Computed values

compound	symmetry	system	functional	remark	result	measured
TlCl	Fm-3m	on the lattice of CsCl	r2SCAN	-	bulk modulus B$_0$ 4 GPa	unstrained TlCl (CsCl type, Pm-3m): bulk modulus 24.04 GPa (single crystal, 300 K, adiabatic, ultrasonic pulse)
CdHgS$_2$	No. 115	-	PBEsol	-	bulk modulus B$_0$ 61 GPa	-
wurtzite gallium mononitride	-	+1.5% (0001) biaxial strain, out-of-plane dimension fixed	vdW-DF2	-	E$_{strain}$ 5.792 meV/atom; direction-averaged in-plane stress σ$_{ip}$ (positive for tension) 4.789 GPa	-
Y$_2$AlGe$_2$	No. 127	-	r2SCAN	-	volume 21 Å³/atom	-
magnesium monoxide	No. 225	-	PET-OMat-S (machine-learned potential)	-	volume 10 Å³/atom	volume 9.31 Å³/atom (296 K, diffraction)
KAcS2	P63/mmc	-	HSE06	-	calculated E$_{gap}$ 3.7 eV	-
Cs$_2$Cd$_2$BiSb	No. 25	-	r2SCAN+rVV10	-	crystal density 5.55 g/cm³; decomposition energy ΔE$_d$ (compound minus competing phases) 28 meV/atom; cohesive energy 2.06 eV/atom	-
Ga$_3$BP$_4$	No. 215	-	PBE	doubtful: it includes the strain energy of another functional's geometry	energy of mixing ΔE$_{mix}$ (reference states: BP and GaP, both in space group F$\bar{4}$3m) 138.8 meV/atom	-
KAgF4	I4/mcm	-	r2SCAN	-	heat of formation -1.9 eV/atom	-
Al2NP	P3m1	-	PBEsol	without LO-TO splitting	ω$_{max}$(Γ) 643 1/cm	-
TiAg	No. 164	-	PBEsol	-	ab-plane ρ × λ 15.56 10⁻¹⁶ Ω m²; ρ$_0$ × λ (∥ c) 15.65 10⁻¹⁶ Ω m²	-
Sr$_2$HoRuO$_6$	No. 14	-	PBE	-	crystal density 6.43 g/cm³; decomposition energy ΔE$_d$ (compound minus competing phases) -12 meV/atom	-